crystal & symmetry & case & experiment & method & remark & result \\
\hline
CuAl2O4 & Fd-3m & Cu 2p core level, reference: copper, in space group 225 & - & r2SCAN meta-GGA & - & core-level binding energy referenced to the Fermi level 929.82 eV; binding energy shift ΔEB -2.88 eV; initial-state shift -0.48 eV; final-state part of the XPS binding energy shift -2.40 eV \\
hexagonal PtPd3LaB & P6/mmm & - & - & r2SCAN meta-GGA & - & ΔEf -0.71 eV/atom \\
ilmenite-type NbNaO3 & R-3 & - & NbNaO3 (orthorhombic, Pbcm): density = 4.55 g/cm³ & r²SCAN+rVV10 & - & ρ 4.32 g/cc; energy above the lowest-energy combination of other phases 9 meV per atom; cohesive energy 6.06 eV/atom \\
monoclinic Mg4ScCa & C2/m & - & - & r2SCAN meta-GGA & - & mean Ca Bader volume 17.3 Å³; mean Sc Bader volume 20.2 Å³; mean Mg Bader volume 28.8 Å³ \\
TiO2-II & Pbcn & S on O's site, in the growth that favours it most & - & r²SCAN with HSE06 band edges & further charges may be stable & defect formation energy ΔHD,q (q = +4, EF = EV) -7.05 eV; defect formation energy ΔHD,q (q = +3, EF = EV) -3.88 eV; defect formation energy ΔHD,q (q = +2, EF = EV) -2.45 eV; defect formation energy ΔHD,q (q = 0, EF = EV) 2.29 eV \\
NiCr2O4 & Fd-3m & - & NiCr2O4 (I41/amd): bulk modulus = 183 GPa (powder, 300 K, synchrotron XRD in helium-loaded diamond-anvil cell) & PBE+U & - & bulk modulus B 170 GPa \\
triclinic Ag10Si3S11 & P-1 & F-for-S substitution (F_S), site 2i at 0.28 0.16 0.61 & - & r²SCAN with HSE06 band edges & - & (+/−) transition level above the valence band 1.57 eV; (+/−) transition level below the conduction band 0.44 eV \\
rhombohedral SmTlTe2 & R-3m & - & - & r²SCAN+rVV10 & - & mean Tl Bader volume 32.0 Å³; mean Sm Bader volume 20.2 Å³; mean Te Bader volume 44.0 Å³ \\
hexagonal LiI(10-10) & P6_3mc & - & LiI (Fm-3m): surface electron affinity = 1.4 eV, surface ionisation energy = 7.3 eV (photoemission threshold) & r²SCAN+rVV10 & - & CBM depth below vacuum (semi-local functional) 1.88 eV; surface IE (semilocal DFT) 6.92 eV \\
triclinic C18H30CdN4O6S2(111) & P-1 & top layer 2 H, then OH (out of OH2), H (out of OH2) and C & - & r²SCAN+rVV10 & - & γ_surf 0.18 J/m² \\
tetragonal Bi2Ga2Cs & I4/mmm & - & - & r²SCAN+rVV10 & - & plasma energy 3.66 eV; square root of the mean-square Fermi velocity 11.5 ×10⁵ m/s; product of resistivity and mean free path 42.6 ×10⁻¹⁶ Ω m²; lowest plasma frequency ωp 0.51 eV; largest principal plasma frequency 4.47 eV; ρ × λ (best axis) 28.6 ×10⁻¹⁶ Ω m² \\
orthorhombic FeHfSi3 & Pnma & - & - & r2SCAN meta-GGA & - & ρ 7.55 g/cc; cohesive energy 5.43 eV/atom; density of states at the Fermi level 0.118 per eV per atom \\
FrRb2VTe4 & I-42m & on the lattice of FrRb2TaTe4 & - & SOGGA11 & - & electron effective mass m* 1.44 m_0 \\
orthorhombic HgCu2SiTe2Se2 & Fmm2 & - & - & r2SCAN meta-GGA & - & net magnetic moment μ 0.00 μB per atom \\
BaBe2Ge2O7 & Pmn21 & - & - & r2SCAN meta-GGA & - & hole effective mass along c 3.6 m_0; hole mass along the a-axis 7.0 m_0; hole eff. mass (b direction) 18 m_0 \\
BeZrTe & Cmmm & - & - & r²SCAN+rVV10 & - & plasma energy 3.04 eV; square root of the mean-square Fermi velocity 5.48 ×10⁵ m/s; product of resistivity and mean free path 30.5 ×10⁻¹⁶ Ω m²; lowest plasma frequency ωp 1.09 eV; largest principal plasma frequency 3.87 eV; ρ × λ (best axis) 19.8 ×10⁻¹⁶ Ω m² \\
rhombohedral SnBi2Se4 & R-3m & hole transport & - & r²SCAN with spin–orbit coupling & The undoped crystal's own electrons and holes change the coefficient by 10 μV/K or more up to 10¹⁹ per cm³ at 300 K, up to 10²⁰ at 600 K and up to 10²⁰ at 900 K, and the second set's often at heavier doping and lower temperature too. Those values hang on the gap, and on giving electrons and holes the same relaxation time. r2SCAN usually makes a gap too narrow. HSE06 gives these bands a gap of 0.20 eV & 300 K Seebeck coefficient when doped to 1e+18 carriers per cubic centimeter 162 μV/K; 300 K Seebeck coefficient when doped to 1e+19 carriers per cubic centimeter 343 μV/K; 300 K Seebeck coefficient when doped to 1e+20 carriers per cubic centimeter 192 μV/K; 300 K Seebeck coefficient when doped to 1e+21 carriers per cubic centimeter 83 μV/K \\
cubic RhSrP & P2_13 & - & - & r2SCAN meta-GGA & - & number of electrons in occupied 4d states per Rh atom 8.6; normalized first moment of the occupied Rh 4d projected density of states about EF -2.66 eV; number of electrons in occupied 3p states per P atom 3.9; normalized first moment of the occupied P 3p projected density of states about EF -3.73 eV \\
bunsenite (NiO) & - & at 300 K & - & r²SCAN+U & - & median mean free path (MFP) of heat-conducting phonons 160 nm; median vg (heat carriers) 3.7 km/s; median phonon scattering time for heat-carrying modes 35 ps \\
D022 AlNi3 & - & - & AlNi3 (L1_2, Pm-3m): shear modulus = 77.3 GPa; AlNi3 (Pm-3m): Young's modulus = 200 GPa; AlNi3 (cubic L12, Pm-3m): Poisson's ratio = 0.305 (ceramic, 300 K) & BEEF-vdW & - & electronic density of states near the Fermi level (within about 0.2 eV) 1.303 states/eV per atom; mean Fermi speed 1.795 10⁵ m/s; G_Hill 65.78 GPa; Young's modulus (Voigt–Reuss–Hill average) 175.1 GPa; relative energy vs. the Pm-3m polymorph 25.32 meV per atom; Hill-averaged Poisson ratio 0.331 \\
trigonal VZrHfN3 & P3m1 & - & - & DFT-LDA & not the ground state; doubtful: it includes the strain energy of another functional's geometry & ΔEf -1.86 eV/atom \\
monoclinic RhMgLi2O4 & P2/m & - & - & r2SCAN meta-GGA & - & ΔEf -1.91 eV/atom \\
SrPtZn & P4/nmm & - & - & r2SCAN meta-GGA & - & mean Sr Bader volume 20.2 Å³; mean Pt Bader volume 33.8 Å³; mean Zn Bader volume 14.5 Å³ \\
monoclinic Sn4Cu3 & C2/m & - & - & r2SCAN meta-GGA & - & interband part of Im ε(ω) at a photon energy of 0.5 eV 110; interband part of Im ε(ω) at a photon energy of 0.75 eV 84; interband part of Im ε(ω) at a photon energy of 1 eV 68; interband part of Im ε(ω) at a photon energy of 1.25 eV 55; interband part of Im ε(ω) at a photon energy of 1.5 eV 36; interband part of Im ε(ω) at a photon energy of 2 eV 23 \\